Calculated properties

compound; space group; system; method; remark; result; experiment
Al1 C1 Ta1 Zr1; P6̄m2, hexagonal; -; DFT (PBEsol); -; formation energy per atom -0.7 eV atom⁻¹; -
La2 Mg1 Pt4 Zn3; P4̄m2, tetragonal; -; r2SCAN meta-GGA; -; "R at λ = 450 nm 45 %; R at λ = 550 nm 52 %; R at λ = 633 nm 58 %; R at λ = 650 nm 58 %"; -
Ga1 Zn1 Zr4; P4/mcc, tetragonal; -; r2SCAN meta-GGA; -; average volume per atom 20 Å³ per atom; -
AcRuO3; Pnma; -; r2SCAN meta-GGA; -; calculated energy band gap 0.0 eV; -
Mo6 Nb2 Ti1; P1̄, triclinic; -; r2SCAN meta-GGA; -; "closest Mo–Mo contact distance 2.67 Å; nearest-neighbour Ti–Mo distance 2.71 Å; nearest-neighbour Nb–Mo distance 2.73 Å"; -
As1 Ni2 Sc5; I4/mcm, tetragonal; -; r2SCAN meta-GGA; -; "R at λ = 450 nm 42 %; R at λ = 550 nm 45 %; R at λ = 633 nm 53 %; R at λ = 650 nm 53 %"; -
BaAgPO4; I-4; -; DFT (PBEsol); -; 193 nm extinction coefficient 0.696; -
Ra₂CmOsO₆; Fm3̄m, cubic; Os-189 Mossbauer data; r2SCAN meta-GGA; -; "Os isomer shift relative to a ¹⁸⁹Ir source -0.02 mm/s; nuclear quadrupole coupling constant of osmium 0.00 mm/s"; -
As2 Co1 O7 Sr1; P2₁/c, monoclinic; at T = 300 K; r2SCAN+U; -; "frequency at which the normalised accumulated lattice thermal conductivity reaches 50% 49 cm-1; frequency at which the normalised accumulated lattice thermal conductivity reaches 90% 126 cm-1"; -
caesium copper trichloride; P6₁22, hexagonal; -; r2SCAN+rVV10; without LO-TO splitting; highest-frequency Γ mode without LO–TO splitting 294 cm-1; highest zone-centre phonon = 292 cm⁻¹ (the highest Raman line between 100 and 320 cm⁻¹, at 9.2 K, by Raman spectroscopy, on a powder)
YNi2Ge; P63/mmc; (10-10) surface, 3.5 Å film; DFT (PBEsol); -; vacuum work function 3.4 eV; -
inverse spinel dicobalt titanate; Imma, orthorhombic; -; r2SCAN+U shifted to the HSE06 gap; -; "refractive index extrapolated to infinite wavelength 2.21; high-frequency dielectric constant ε∞ 4.90; RI at 589 nm 2.33; birefringence Δn at long wavelengths 0.134; birefringence at 589 nm 0.175; direct-transition absorption onset at α = 1 × 10⁴ cm⁻¹ 2.93 eV"; -